Computed values

At the MACE-MPA-0 (machine-learned potential) level, Ta2HfSiC4 (space group P3m1) shows an elastic constant C44 of 25.88 GPa, a Poisson's ratio (Hill average) of 0.388, a longitudinal speed of sound in a polycrystal of 4.828 km/s, a transverse speed of sound in a polycrystal of 2.068 km/s and an elastic Debye temperature of 290.9 K.
At the PET-OMat-S (machine-learned potential) level, Cu2NiPt (space group I-4m2) shows an elastic constant C44 of 91.78 GPa and a Poisson's ratio (Hill average) of 0.346.
At the PET-MAD-S 1.6 (machine-learned potential) level, Hg2Zn3STe4 (space group R3m) shows an elastic constant C44 of 17.34 GPa, a Poisson's ratio (Hill average) of 0.326, a longitudinal speed of sound in a polycrystal of 3.292 km/s, a transverse speed of sound in a polycrystal of 1.673 km/s and an elastic Debye temperature of 181.1 K.
At the PET-OMat-S (machine-learned potential) level, Nb4CrOsB4 (space group P4/m) shows an elastic constant C44 of 193.4 GPa, a Poisson's ratio (Hill average) of 0.256, a longitudinal speed of sound in a polycrystal of 7.102 km/s, a transverse speed of sound in a polycrystal of 4.067 km/s and an elastic Debye temperature of 590.3 K.
According to MACE-MPA-0 (machine-learned potential), Al4BNP4 (space group R3m) has an elastic constant C44 of 37.96 GPa, a Poisson's ratio (Hill average) of 0.318, a Vickers hardness (empirical estimate) of 6.309 GPa, a longitudinal speed of sound in a polycrystal of 7.831 km/s, a transverse speed of sound in a polycrystal of 4.050 km/s and an elastic Debye temperature of 527.8 K.
According to MACE-MPA-0 (machine-learned potential), CdCu2PbTe4 (space group I-42m) has an elastic constant C44 of 10.74 GPa, a Poisson's ratio (Hill average) of 0.378, a longitudinal speed of sound in a polycrystal of 2.813 km/s, a transverse speed of sound in a polycrystal of 1.248 km/s and an elastic Debye temperature of 131.9 K.
According to DFT (PBEsol), gallium nitride has an elastic constant C44 of 92.11 GPa, a Poisson's ratio (Hill average) of 0.259, a Vickers hardness (empirical estimate) of 16.34 GPa, a longitudinal speed of sound in a polycrystal of 7.374 km/s, a transverse speed of sound in a polycrystal of 4.205 km/s and an elastic Debye temperature of 618.9 K. As measured, it has a C44 of 105 GPa (single crystal, 300 K), a Poisson's ratio of 0.23 (biaxial strain, survey of literature data, x-ray lattice strain), a nanoindentation hardness of 15.5 GPa (wurtzite, 300 K), a longitudinal speed of sound of 7.799 km/s (single crystal, average of measured single-crystal elastic constants), a transverse speed of sound of 4.444 km/s (single crystal, average of measured single-crystal elastic constants) and a Debye temperature of 600 K (298 K).
According to MACE-MPA-0 (machine-learned potential), Al3O7P (space group R3m) has an elastic constant C44 of 78.73 GPa, a Poisson's ratio (Hill average) of 0.279, a longitudinal speed of sound in a polycrystal of 9.230 km/s, a transverse speed of sound in a polycrystal of 5.108 km/s and an elastic Debye temperature of 775.2 K.
At the SevenNet-l3i5 (machine-learned potential) level, Ag2MnSnSe4 (space group I-42m) shows an elastic constant C44 of 15.93 GPa, a Poisson's ratio (Hill average) of 0.388, a longitudinal speed of sound in a polycrystal of 3.322 km/s, a transverse speed of sound in a polycrystal of 1.422 km/s and an elastic Debye temperature of 158.1 K.
At the PET-OMat-S (machine-learned potential) level, ordered Sr2Sb0.5As0.5 (space group P4/mmm) shows an elastic constant C44 of 10.09 GPa, a Poisson's ratio (Hill average) of 0.289, a longitudinal speed of sound in a polycrystal of 3.500 km/s, a transverse speed of sound in a polycrystal of 1.905 km/s and an elastic Debye temperature of 189.3 K.
According to PET-MAD-S 1.6 (machine-learned potential), CsZnTlF4 (space group I4mm) has an elastic constant C44 of 2.25 GPa and a Poisson's ratio (Hill average) of 0.374.
According to DFT (PBEsol), At3CaCs (space group P63/mmc) has an elastic constant C44 of -2.33 GPa.
At the PET-OMAD-S (machine-learned potential) level, Li2SrTe2 (space group I4/mmm) shows an elastic constant C44 of 6.48 GPa, a Poisson's ratio (Hill average) of 0.321, a longitudinal speed of sound in a polycrystal of 3.309 km/s, a transverse speed of sound in a polycrystal of 1.698 km/s and an elastic Debye temperature of 191.5 K.
According to MACE-MPA-0 (machine-learned potential), Mo3Nb3Ni2 (space group P4mm) has an elastic constant C44 of 66.31 GPa, a Poisson's ratio (Hill average) of 0.387, a longitudinal speed of sound in a polycrystal of 5.283 km/s, a transverse speed of sound in a polycrystal of 2.265 km/s and an elastic Debye temperature of 305.9 K.
At the MACE-MPA-0 (machine-learned potential) level, Ta4AlC2As (space group P-6m2) shows an elastic constant C44 of 122.2 GPa, a Poisson's ratio (Hill average) of 0.281, a longitudinal speed of sound in a polycrystal of 5.465 km/s, a transverse speed of sound in a polycrystal of 3.016 km/s and an elastic Debye temperature of 412.4 K.
At the EAM (force field) level, Co2PdNi5 (space group R3m) shows an elastic constant C44 of 59.42 GPa, a Poisson's ratio (Hill average) of 0.325, a longitudinal speed of sound in a polycrystal of 5.346 km/s, a transverse speed of sound in a polycrystal of 2.722 km/s and an elastic Debye temperature of 401.4 K.